r²SCAN+SOC gives CoAuS$_{2}$ in P6$_{3}$/mmc (remark: The undoped crystal's own electrons and holes change the coefficient by 10 μV/K or more up to 10¹⁹ per cm³ at 600 K and up to 10²⁰ at 900 K, and the second set's often at heavier doping and lower temperature too. Those values, of which some even have their sign reversed, hang on the gap, and on giving electrons and holes the same relaxation time. r2SCAN usually makes a gap too narrow. HSE06 gives these bands a gap of 1.17 eV) an intrinsic σ/τ at 300 K of 0.00066 ×10¹⁸ per Ω m s, an intrinsic σ/τ at 600 K of 0.15 ×10¹⁸ per Ω m s and an intrinsic σ/τ at 900 K of 1.2 ×10¹⁸ per Ω m s.
DFT-r2SCAN gives Ni4CuGe in C2/m a Ge 4p orbital occupancy per atom of 3.2 and a DOS-weighted average of E − E$_{F}$ over occupied Ge 4p states of -4.92 eV.
optB88-vdW predicts that Na3Li(SO4)2·6H2O in R3c has a second-order elastic constant C$_{33}$ of 59.8 GPa, a second-order elastic constant C$_{44}$ of 15.1 GPa and a second-order elastic constant C$_{66}$ of 17.8 GPa.
r²SCAN+rVV10 gives Ni$_{3}$PtSe$_{8}$ in R$\bar{3}$m a density of states at the Fermi level with spin-orbit coupling of 0.30 per eV per atom.
r²SCAN shifted to the HSE06 gap gives Ca$_{2}$CuRuO$_{6}$ in C2 a n$_{b}$(589 nm) of 2.59, an index of refraction at 589 nm for light polarized 27° from the c-axis of 2.15 and a refractive index at 589 nm in a direction 62° from the a axis of 3.11.
DFT-r2SCAN gives BaZnIrO$_{5}$ in C2/c a maximum sphere-projected spin moment of 1.00 μ_B and an E(best non-AM order) − E(best AM order) of -22 meV per magnetic atom.
r²SCAN+rVV10 gives cubic PtAl (110)/hexagonal C (0001) a work of separation of 0.380 J/m2, a shortest nearest-neighbor distance across the interface of 3.08 angstrom and a contact potential of 0.461 eV.
r²SCAN+rVV10 predicts that K$_{2}$TlP$_{7}$ in Cc has a shear modulus of elasticity of 7 GPa and a tensile modulus of 18 GPa.
DFT-r2SCAN gives SiO$_{2}$ in Ibam an average volume per atom of 12.9 A^3/atom. In experiments on SiO2 (P3221), the volume is 12.55 Å³/atom (diffraction).
LC-ωPBE predicts that In$_{2}$Al$_{2}$AsP$_{3}$ in P3m1 has an average volume per atom of 22.7 A^3/atom.
DFT-r2SCAN predicts that Rb$_{2}$PbCd$_{2}$S$_{4}$ in C2/m has a min. optical phonon freq. at Γ (imag. as negative) of 30.94 cm⁻¹.
DFT-r2SCAN predicts that Ta$_{5}$B$_{6}$ in Cmmm has a calculated band gap including spin-orbit coupling of 0.00 eV.
r²SCAN+rVV10 predicts that Hf10In3Sb3 in P-62m has a heat of formation of -0.43 eV/atom.
DFT-r2SCAN gives CuVO$_{3}$F in P$\bar{1}$ a total magnetic moment per atom of 0.00 μB/atom.
r²SCAN+U predicts that SrTi$_{2}$Nb$_{2}$O$_{6}$ in P4/mmm has a bulk elastic modulus of 195 GPa.
r²SCAN with HSE06 band edges gives AlGaAs$_{2}$ (001) covered by Na (remark: this method failed a lab check: a barrier's change between two contacts on one III–V crystal; this method failed a lab check: a barrier's change between two nitrides or other such compounds on Si or Ge) a φ$_{Bn}$ of 0.97 eV and a φ$_{Bp}$ of 0.77 eV.
DFT-r2SCAN gives LiGd2IrO6 in P21/c a total magnetic moment per atom of 1.20 μB/atom.
r²SCAN+rVV10 gives Y$_{5}$Bi$_{3}$ in P6$_{3}$/mcm a plasma frequency of 2.43 eV, a v$_{F}$,rms of 3.22 ×10⁵ m/s, a product of electrical resistivity ρ and carrier mean free path λ of 30.1 ×10⁻¹⁶ Ω m², a smallest intraband plasma frequency of 2.03 eV, a Drude plasma energy (maximum over directions) of 3.08 eV and an electrical resistivity times electron mean free path (ρ·λ) for transport along the best axis of 20.2 ×10⁻¹⁶ Ω m².
DFT-r2SCAN gives NaPtUSe3 in Cmcm a maximum sphere-projected spin moment of 1.87 μ_B and an E(best non-AM order) − E(best AM order) of -53 meV per magnetic atom.
r²SCAN+SOC gives n-type carriers in La$_{2}$Zr$_{2}$O$_{7}$ in C2/m a Seebeck coefficient α for a doping density of 1e+18/cm³ at 600 K of -506 μV K⁻¹, a Seebeck coefficient α for a doping density of 1e+19/cm³ at 600 K of -310 μV K⁻¹ and a Seebeck coefficient α for a doping density of 1e+20/cm³ at 600 K of -133 μV K⁻¹.
DFT-r2SCAN gives Ni$_{15}$Al$_{4}$Sb in P4/mmm a calculated band gap including spin-orbit coupling of 0.00 eV.
DFT-r2SCAN predicts that Li$_{3}$Tc$_{2}$O$_{6}$ in C2/m has an average volume per atom of 9.6 A^3/atom.
DFT-r2SCAN gives Ag$_{3}$LaGa$_{2}$O$_{6}$ in C2/m (-2% uniaxial strain along [100]) a total energy per atom referenced to zero strain of 2.615 meV/atom and an axial stress under uniaxial loading (tensile positive) of -2.988 GPa.
DFT-r2SCAN predicts that EuGeSbO$_{6}$ in P312 has a calculated smallest direct band-gap energy E$_{g}$,dir of 0.65 eV and a calculated band gap including spin-orbit coupling of 0.55 eV.